DFT results

Task: estimate the DFT-PBEsol result for AlBP2 (space group P-4m2) (-2.25% biaxial strain in the (110) plane).
Answer: shear modulus (Hill average) 75.01 GPa, Young's modulus (Hill average) 188.2 GPa, energy relative to the unstrained cell 11.03 meV/atom, mean in-plane stress, positive in tension -4.997 GPa and Poisson's ratio (Hill average) 0.255

Q: What does DFT (r2SCAN) give for LiIrPtGa4 (space group P4/mmm, #123)?
A: The density is 10.40 g/cm³, the energy above competing phases is 10 meV/atom and the cohesive energy is 4.26 eV/atom.

Q: What does r²SCAN+rVV10 give for RbGeH3 (space group Pnma, #62)?
A: The volume is 17.9 Å³ per atom.

Q: What does DFT (r2SCAN) give for NiCu2ZnSb2 (space group Pmm2, #25)?
A: The shear modulus is 43.9 GPa and the Young's modulus is 115 GPa.

Q: What does PET-OMat-S (machine-learned potential) give for GaBP2 (space group P3m1, #156) (+2.4% equibiaxial strain in (0001))?
A: The mean lattice thermal conductivity at 300 K is 29.68 W/(m K), the lattice thermal conductivity across the c axis at 300 K is 29.07 W/(m K), the lattice thermal conductivity along the c axis at 300 K is 30.89 W/(m K) and the mean lattice thermal conductivity at 300 K with a single isotope of each element is 31.00 W/(m K).

Task: estimate the hybrid DFT (HSE06) result for LuAlCO (space group P6_3mc, #186).
Answer: theoretical band gap 2.30 eV

Task: estimate the DFT (r2SCAN) result for Hf2VCo5B2 (space group P4/mbm, #127).
Answer: magnetic moment 0.35 μB per atom

Task: estimate the rev-vdW-DF2 result for a two-dimensional (2D) nanosheet of BN (space group Fmm2, #42) (layer number N = 1).
Answer: cleavage energy 0.34 J/m²

Q: What does DFT (r2SCAN) give for Sc2AlSi2 (space group P4/mbm, #127)?
A: The density is 3.32 g/cm³, the energy above competing phases is -24 meV/atom, the cohesive energy is 4.93 eV/atom and the states at Fermi level is 0.30 per eV per atom.

Q: What does DFT (r2SCAN) give for Li2CaZrS4 (space group C2, #5)?
A: The density is 2.88 g/cm³ and the cohesive energy is 4.72 eV/atom.

Q: What does r²SCAN give for ZnSe grown at 1000 °C (anion share 1) with Li at a doping level of 10^17.33 cm⁻³?
A: The log10 of the holes per cm³ is 18.12, the log10 of the compensating charge per cm³ is 15.32 and the supersaturation is -1.22 eV.

Task: estimate the DFT (r2SCAN) result for ZrBeSb (space group P6_3/mmc, #194).
Answer: volume 18.0 Å³ per atom

Q: What does AM05 give for Ba2MgWSe6 (space group Fm-3m)?
A: The volume is 26.0 Å³ per atom.

Task: estimate the PBE+D3(BJ) result for cubic Rb2S (-1.6% equibiaxial strain in (001)).
Answer: volume 37.4 Å³ per atom
As measured, unstrained Rb2S (Fm-3m) has a volume of 37.31 Å³/atom (diffraction).

Q: What does r²SCAN+rVV10, for the best-conducting or the mean polarisation give for K3Au4Zn5 (space group P-3m1, #164) (wavelength: 633, thickness: 10)?
A: The energy of the lowest plasmon for the best-conducting or the mean polarisation is 7.36 eV.

Q: What does Boltzmann equation in PET-MAD, on a structure that the potential relaxed and DFT didn't give for Ba3Si2As4 (space group C2/c, #15) (temperature: 300)?
A: The mean lattice thermal conductivity at 300 K by the Boltzmann equation in a learned potential is 0.95 W/(m K), the lattice thermal conductivity in its best direction at 300 K by the Boltzmann equation in a learned potential is 1.10 W/(m K), the lattice thermal conductivity in its worst direction at 300 K by the Boltzmann equation in a learned potential is 0.85 W/(m K), the ratio of the best direction's lattice thermal conductivity to the worst's at 300 K by the Boltzmann equation in a learned potential is 1.30, the mean lattice thermal conductivity with one isotope of each element at 300 K by the Boltzmann equation in a learned potential is 0.96 W/(m K) and the mean width of the phonons, as a share of their frequency, at 300 K by the Boltzmann equation in a learned potential is 2.3 %.

Task: estimate the r²SCAN+rVV10 result for the In2TeO6(110) surface (space group P4_2/mnm, #136).
Answer: surface semilocal ionisation energy 8.11 eV and surface semilocal electron affinity 6.71 eV

Q: What does DFT (r2SCAN) give for LaCoGe (space group P4/nmm, #129) (spin-paired calculation)?
A: The density is 7.25 g/cm³, the cohesive energy is 4.72 eV/atom and the states at Fermi level is 0.73 per eV per atom.

Q: What does DFT (r2SCAN) give for nine-layer rhombohedral BaRuO3?
A: The density is 6.88 g/cm³, the energy above competing phases is 6 meV/atom and the cohesive energy is 5.41 eV/atom.

Q: What does r²SCAN+rVV10 give for CsAgCl4 (space group C2/c)?
A: The magnetic moment is 0.00 μB per atom.

Q: What does DFT-PBEsol give for B3 MgSe?
A: The lattice constant a is 5.936 Å, the density is 3.279 g/cm³, the mean distance to the nearest neighbour is 2.571 Å and the mean distance from Mg to its 4 nearest neighbours is 2.571 Å.
In experiments on MgSe (rock salt, Fm-3m), the density is 4.2 g/cm³.

Q: What does DFT (r2SCAN) give for Mg6Ti8Nb4N17 (space group I4_1/a, #88)?
A: The formation energy is -1.50 eV per atom.

Q: What does DFT (r2SCAN) give for YSiH (space group Cmcm)?
A: The phonon-limited resistivity at 300 K along the best direction in r2SCAN is 11.68 μΩ cm, the ratio of the highest to the lowest resistivity by direction in r2SCAN is 2.52, the phonon-limited resistivity at 77 K by Ziman's formula in r2SCAN is 2.23 μΩ cm, the rise of the phonon-limited resistivity with temperature at 300 K is 0.434 % per K, the Drude lifetime of the electrons at 300 K in r2SCAN is 21.9 fs and the plasma energy in r2SCAN is 3.48 eV.

Task: estimate the DFT-PBEsol result for HfV2NbN4 (space group P-6m2, #187).
Answer: elastic constant C33 664.5 GPa, elastic constant C44 157.3 GPa, Poisson's ratio (Hill average) 0.255, longitudinal speed of sound in a polycrystal 7.815 km/s, transverse speed of sound in a polycrystal 4.481 km/s and elastic Debye temperature 696.1 K